Pb4SSe2Te (space group P4/mmm), -0.5% biaxial strain in the (001) plane; GFN1-xTB (tight binding); volume: 26.1 Å³/atom
Hf4ON (space group Cmmm); r2SCAN; volume: 15.4 Å³/atom
In$_{3}$CuP$_{2}$S$_{2}$ (space group P$\bar{4}$m2, tetragonal); r2SCAN; volume: 23.4 Å³/atom
Nb$_{2}$CaS$_{6}$ (space group P$\bar{6}$2m, hexagonal); r2SCAN; volume: 23.5 Å³/atom
MnOF (space group Imma, orthorhombic); r²SCAN+U; volume: 12.5 Å³/atom
AgLiMnAsTe4 (space group I-4); BEEF-vdW; volume: 32.4 Å³/atom
In$_{2}$Ni$_{2}$Co$_{2}$CdMg (space group P$\bar{4}$m2, tetragonal); SevenNet-l3i5 (machine-learned potential); volume: 15.0 Å³/atom
FeNa$_{2}$H$_{4}$ (space group I4/mmm, tetragonal); PET-OMat-S (machine-learned potential); volume: 9.5 Å³/atom
WMoNb$_{2}$S$_{6}$Se$_{2}$ (space group P1, triclinic), (001) plane strained biaxially by -1%; GFN1-xTB (tight binding); volume: 16.5 Å³/atom
SnRu$_{2}$Ba (space group R$\bar{3}$m, rhombohedral); SCAN+rVV10; volume: 26.2 Å³/atom
γ-Si$_{3}$N$_{4}$ (space group Fd$\bar{3}$m, cubic), (111) plane strained biaxially by +3%; MACE-MPA-0 (machine-learned potential); volume: 9.0 Å³/atom [measured: unstrained Si3N4 (P63/m): volume = 10.40 Å³/atom (295 K, diffraction)]
Hf$_{2}$Pb$_{2}$Ge$_{11}$O$_{30}$ (space group P$\bar{3}$1m, trigonal); r²SCAN+rVV10; volume: 10.2 Å³/atom
SnPbO$_{3}$ (space group Fd$\bar{3}$m, cubic), under 4 GPa pressure; HISS; volume: 14.3 Å³/atom [measured: SnPbO3 (Fd-3m) at ambient pressure: volume = 15.39 Å³/atom (diffraction)]
KAgPtF6 (space group P312); PBEsol; volume: 17.6 Å³/atom
Ti2Co (space group I4/mmm); r2SCAN; volume: 14.4 Å³/atom [measured: Ti2Co (Fd-3m): volume = 12.70 Å³/atom (diffraction)]
ZnNi$_{12}$V$_{3}$ (space group P4/mmm, tetragonal); r2SCAN; volume: 10.9 Å³/atom
Be$_{2}$CoTi (space group I4/mmm, tetragonal); r2SCAN; volume: 10.4 Å³/atom
Al$_{3}$SbP$_{2}$ (space group I$\bar{4}$m2, tetragonal); r²SCAN+rVV10; volume: 23.0 Å³/atom
VAl$_{2}$O$_{4}$ (space group Cmcm, orthorhombic); r²SCAN+U; volume: 9.6 Å³/atom
ordered Mg$_{0.2}$Cd$_{0.8}$Se (space group Cm, monoclinic); HSE06; volume: 28.4 Å³/atom
PrCrTeO6 (space group P-31c); r²SCAN+U; volume: 13.2 Å³/atom
Sn$_{3}$AuLa$_{3}$ (space group C2/m, monoclinic); r2SCAN; volume: 29.4 Å³/atom
YHBr$_{2}$ (space group P6$_{3}$/mmc, hexagonal), (0001) plane strained biaxially by -2.4%; HSE06+D3; volume: 21.7 Å³/atom
WLaO$_{4}$ (space group I4$_{1}$/a, tetragonal); PBEsol; volume: 14.0 Å³/atom
BiNdTl$_{2}$S$_{4}$ (space group P2/m, monoclinic); r²SCAN+rVV10; volume: 27.2 Å³/atom
HfZrCS (space group P-6m2); N12; volume: 14.4 Å³/atom
TiZr$_{2}$MoN$_{4}$ (space group Cmmm, orthorhombic); r2SCAN; volume: 11.0 Å³/atom
Al$_{20}$V$_{2}$Y (space group Fd$\bar{3}$m, cubic); r2SCAN; volume: 16.2 Å³/atom [measured: volume = 16.70 Å³/atom (diffraction)]
BaAl4O7 (space group C2/c), +2.4% uniaxial strain along [001]; r2SCAN; volume: 14.0 Å³/atom
PuSe$_{2}$Br$_{2}$ (space group P$\bar{1}$, triclinic); r²SCAN+rVV10; volume: 30.8 Å³/atom
Cu$_{4}$RhNb (space group F$\bar{4}$3m, cubic), under 9 GPa pressure; PBEsol; volume: 12.0 Å³/atom
TiCo5 (space group Cm), +0.75% biaxial strain in the (010) plane; PBEsol; volume: 11.0 Å³/atom